Computed values

cubic K2HfIrO6 [Fm-3m] by DFT-r2SCAN -> magnetic moment 0.00 μ_B/atom
rhombohedral PdPt4S8 [R-3m], T/K = 600 by DFT-r2SCAN -> median group velocity vg of the heat carriers in the most thermally resistive direction 1.5 km/s, median τph (heat carriers, lowest-κ direction) 4.0 ps
KSrI3 [Cmcm] by DFT-HSE06 -> calculated band gap 4.80 eV
trigonal silica(01-11) deposited on zinc diphosphide (001) by r2SCAN+rVV10 -> smallest cross-interface atomic separation 1.63 Å
hexagonal BaPt3Ag2 [P6/mmm] by DFT-r2SCAN -> B0 124 GPa
hexagonal AcVGe3 [P6_3/mmc] by DFT-r2SCAN -> distance between nearest germanium atoms 2.60 Å, nearest-neighbour V–Ge distance 2.63 Å, nearest-neighbour Ac–Ge distance 3.20 Å
rhombohedral NaTaO3 [R3c] by DFT-HSE06 -> E_form -2.74 eV/atom [observed: NaTaO3 (orthorhombic perovskite, Pnma): formation enthalpy -1378 kJ/mol, or -2.856 eV/atom (powder, 298 K, oxide melt solution calorimetry with thermochemical cycle)]
FeCoNi6 [P4/mmm] by DFT-r2SCAN -> B0 213 GPa
barium hexafluorostannate (01-12) deposited on indium phosphide (110) by r2SCAN+rVV10 -> work of separation (WoS) 0.413 J/m², smallest cross-interface atomic separation 2.30 Å, interface dipole barrier -0.0980 eV
rhombohedral RbNdSe2 [R-3m] by r2SCAN+rVV10 -> effective mass of electrons 0.53 m_e
Ba2AgAu6Si [R-3m] by DFT-r2SCAN -> bare intraband plasma frequency ħω_p 4.23 eV, smallest principal Drude plasma energy ħω_p 2.86 eV, quasi-static Q_LSPR (−ε1/ε2) at 633 nm 0.33, total solar absorptance of an opaque surface 40 %, VLT (10 nm film) 35 %, hyperbolic bandwidth 0.00 eV
C13H11Br2N2Sb [Cm] by DFT-HSE06 -> calculated band gap 3.00 eV
monoclinic Sr2TmWO6 [C2/m] by DFT-HSE06 (remark: 4f moments left out) -> largest sphere-integrated W moment magnitude 0.41 μB
tetragonal Ca4Bi2Sb [I-42d] by DFT (LDA) -> density of states N(E) averaged over approximately EF ± 0.4 eV 0.612 states/eV per atom
tetragonal TiFe2Pd9 [P4/mmm] by DFT-HSE06 -> calculated band gap 0.00 eV
rhombohedral Fe3Si2 [R-3m] by DFT-r2SCAN -> density of states N(E) averaged over approximately EF ± 0.2 eV 0.562 states/eV per atom, spin polarization near the Fermi level -13.92 %, maximum local spin moment 2.040 μB
Pb2NiWO6 [Fm-3m] by r2SCAN+U -> 6s orbital population per Pb atom (occupied states) 1.9, DOS-weighted average of E − E_VBM over occupied Pb 6s states -5.66 eV, 6p orbital population per Pb atom (occupied states) 0.8, DOS-weighted average of E − E_VBM over occupied Pb 6p states -3.35 eV, 3d orbital population per Ni atom (occupied states) 8.2, DOS-weighted average of E − E_VBM over occupied Ni 3d states -2.33 eV
Ga3AlO6 [P-1], Al on Ga's site, site 2i at 0.11 0.18 0.7, in the growth that favours it most by r2SCAN with HSE06 band edges -> formation energy with the Fermi level at midgap -0.01 eV
α-Pb3V2O8 [C2] by DFT-r2SCAN -> refractive index for light polarized along the b axis 2.170, refractive index for light polarized at θ = 16° from z and φ = 180° from x 2.197, refractive index for light polarized at θ = 74° from z and φ = 0° from x 2.337
Mg3Pd2AgIn3 [P-62m] by DFT-r2SCAN -> average Bader charge of Mg 1.57 e, average Bader charge of Pd -1.49 e, average Bader charge of Ag -0.88 e, average Bader charge of In -0.28 e
Ba4Zr3TiO12 [I4mm] by DFT-HSE06 -> high-frequency relative permittivity 4.45, frequency of the lowest Γ-point optical mode -72 cm-1, highest zone-centre vibrational frequency including the LO shift 803 cm-1
Na4Ra3P4 [Immm] by r2SCAN+rVV10 -> density of states effective mass for electrons 1.3 m_e, 300 K effective density of conduction-band states NC 3.8e+19 cm^-3, CB1–CB2 separation 1.01 eV, valence-band hole effective mass 0.72 m_e, hole DOS mass mdh 1.2 m_e, valence-band effective DOS at 300 K 3.1e+19 cm^-3
cubic Nb2MoAu [Fm-3m] by r2SCAN-L -> calculated band gap 0.00 eV
rhombohedral Sr2Ag6Ga3 [R-3c] by DFT-r2SCAN -> average Bader charge of Sr 1.41 e, average Bader charge of Ag -0.49 e, average Bader charge of Ga 0.04 e